Simulation summary

K$_2$CuCl (space group Cmcm) | PET-MAD-S 1.6 (machine-learned potential) | lowest optical-branch frequency at the BZ center (negative for an imaginary mode) 43.91 cm^-1
V$_2$CrMn$_3$ (space group R$\bar{3}$m), lattice fixed to that of Mo$_2$CrMn$_3$ | HSE06 hybrid DFT | computed VBM–CBM gap 0.0 eV
Ca$_2$Ni$_2$O$_5$ (space group Pbam) | r²SCAN+U | Ca 3d contribution to N(E$_F$) in states per eV per Ca atom 0.017 | Ni 3d contribution to N(E$_F$) in states per eV per Ni atom 0.18 | O 2p contribution to N(E$_F$) in states per eV per O atom 0.36
Cu$_4$In$_3$AlSe$_8$ (space group P1), temp. 300 K | r2SCAN meta-GGA | κ$_{ph}$ 5.2 W/mK | monoisotopic lattice thermal conductivity 5.2 W/mK | lattice thermal conductivity κ$_L$ for 100 nm grains 1.9 W/mK | lattice contribution to the thermal diffusivity 3.1 mm²/s | volumetric specific heat at constant volume 1.65 MJ/(m³ K) | specific-heat-weighted anharmonic phonon linewidth in percent of frequency 3.0
MnTa2O6 (space group Pbcn) | r²SCAN+U | √⟨u_a²⟩ of Mn at 298 K 0.078 Å | RMS atomic displacement (Mn, b axis, 298 K) 0.082 Å | rms displacement of Mn along c at 298 K 0.076 Å | √⟨u_a²⟩ of Ta at 298 K 0.060 Å | RMS atomic displacement (Ta, b axis, 298 K) 0.061 Å | rms displacement of Ta along c at 298 K 0.056 Å
ZnInAlTe$_4$ (space group I$\bar{4}$), $\mathrm{Hf_{In}}$, 1 of 5 replaced | GAM | M$_{tot}$ per cell 0.922 μB | largest local spin magnetic moment μ$_{spin}$ 0.518 μB
Li$_2$PbCdF$_8$ (space group Cmmm) | r2SCAN meta-GGA | avg. Bader vol. (Li) 3.2 Å3 | avg. Bader vol. (Pb) 13.0 Å3 | avg. Bader vol. (Cd) 14.6 Å3 | avg. Bader vol. (F) 15.1 Å3
EuNi$_{12}$B$_6$ (space group R$\bar{3}$m) | r2SCAN meta-GGA | shear elastic modulus 106 GPa | elastic modulus 268 GPa | Poisson ratio 0.27 | density ρ 8.03 g cm⁻³ | bulk modulus 194 GPa | universal elastic anisotropy index 0.09; vs experimental value: density 7.84 g/cm³ (SrNi12B6 type, calculated from unit cell, X-ray diffraction)
Cu$_3$Te$_4$ (space group C2/m) | r2SCAN meta-GGA | mean atomic volume 22 A^3/atom
KZnP (space group P6$_3$/mmc) | r2SCAN meta-GGA (remark: without LO-TO splitting) | top zone-centre optical mode 323 cm^-1
C18H18N2 (space group P-1) | r²SCAN+rVV10 | shear elastic modulus 4.7 GPa | elastic modulus 12.6 GPa | Poisson ratio 0.33 | density ρ 1.27 g cm⁻³ | bulk modulus 11.7 GPa | universal elastic anisotropy index 6.6
Cs$_2$SrSnCl$_6$ (space group Fm$\bar{3}$m) | PET-MAD-S 1.6 (machine-learned potential) | G$_{VRH}$ 9.60 GPa | Young's modulus (Voigt–Reuss–Hill average) 25.32 GPa | elastic constant C$_{11}$ 49.90 GPa | elastic constant C$_{12}$ 9.99 GPa | elastic constant C$_{44}$ 5.60 GPa | Poisson's ratio (Voigt–Reuss–Hill average) 0.319
Fe$_2$CoSi (space group Pmmm) | r2SCAN meta-GGA | small-sphere absorption in water over the 400–700 nm range 14 μm²/μm³ | small-sphere absorption in water over the 700–1350 nm range 5.2 μm²/μm³
TiIrCoAl (space group F$\bar{4}$3m) | r2SCAN meta-GGA (remark: without LO-TO splitting) | top zone-centre optical mode 329 cm^-1
Lu$_2$CuO$_4$ (space group I4/mmm) | HSE06 hybrid DFT (remark: with a line 81% as strong at 206 cm⁻¹) | position of the strongest Raman peak (HSE06) 550 cm^-1
La$_2$Pt$_2$O$_5$ (space group P4$_2$/m) | r2SCAN meta-GGA | E$_{coh}$ (SOC) 5.95 eV/atom
Y$_4$Ni$_2$InSi$_4$ (space group C2/m) | r2SCAN meta-GGA | absolute value of eQV_zz/h at the indium nucleus 163 MHz | highest In NQR frequency 26.5 MHz
Sr$_2$Ir (space group C2/m) | PET-OMAD-S (machine-learned potential) | Debye temperature Θ$_D$ from the average sound velocity 160.7 K
Ba$_4$Bi$_2$N (space group I4/mmm) | r²SCAN+rVV10 | density of electronic states at ε$_F$ 0.45 per eV per atom
CaNb$_2$F$_{12}$ (space group C2) | r²SCAN+rVV10 | shear elastic modulus 10.6 GPa | elastic modulus 26.6 GPa | Poisson ratio 0.25 | density ρ 3.55 g cm⁻³ | bulk modulus 17.7 GPa | universal elastic anisotropy index 1.1
CsTl$_5$Bi$_2$ (space group Immm) | r²SCAN+rVV10 | absolute value of eQV_zz/h at the bismuth nucleus 196 MHz | highest Bi NQR frequency 30.8 MHz
CdSnF$_6$ (space group R$\bar{3}$), $\mathrm{Cd_{i}}$, at the allowed chemical potentials that minimize its formation energy | r²SCAN with HSE06 band edges (remark: further charges may be stable) | formation energy at the VBM for charge state +2 -7.86 eV
LuZnSn$_2$ (space group P4/nmm) | GGA-PBEsol | B$_0$ 72 GPa
CaPtAs (space group I4$_1$md) | r2SCAN meta-GGA | density of electronic states at ε$_F$ 0.30 per eV per atom
Al2S3 (space group R-3c) | r2SCAN meta-GGA | max. polar LO freq. 487 cm^-1
Hf$_5$Mn$_4$Zn (space group P4/mmm) | r2SCAN meta-GGA | total spin moment (SOC included) 5.49 μB per formula unit
K2Mn3I8 (space group C2/m) | r²SCAN+U+rVV10 | maximum sphere-projected spin moment 4.62 μB
CaCu$_2$GeS$_4$ (space group I$\bar{4}$2m) | r²SCAN shifted to the HSE06 gap | computed blueshift of the absorption onset from the bandgap 0.14 eV | direct absorption edge (α = 10 μm⁻¹) 3.11 eV | direct absorption coefficient at 589 nm 0.00 per μm | ideal solar conversion efficiency of a 0.5 micron thick PV cell without phonon-assisted absorption 8.9 %
MgZn$_4$SeS$_2$Te$_2$ (space group Cm) | SevenNet-0 (machine-learned potential) | B$_0$ 50 GPa
ZnTe (space group P42/mnm) | HSE06 hybrid DFT | computed smallest direct gap 2.41 eV | computed band gap with SOC 2.10 eV | computed smallest direct gap including spin–orbit coupling (SOC) 2.10 eV; vs experimental value: ZnTe (F-43m): band gap 2.26 eV; ZnTe (sphalerite, F-43m): band gap 2.2 eV
ScCdNi$_4$ (space group F$\bar{4}$3m) | r2SCAN meta-GGA | electronic DOS in a window of about ±0.2 eV centered on the Fermi energy 0.633 states/eV per atom
Na$_2$PtH$_8$ (space group C2/m) | r2SCAN meta-GGA | electric field gradient V$_{zz}$ at Na -0.103 ×10²¹ V/m² | asymmetry parameter of the electric field gradient at Na 0.97 | absolute value of eQV_zz/h at the sodium nucleus 0.260 MHz | highest Na NQR frequency 0.149 MHz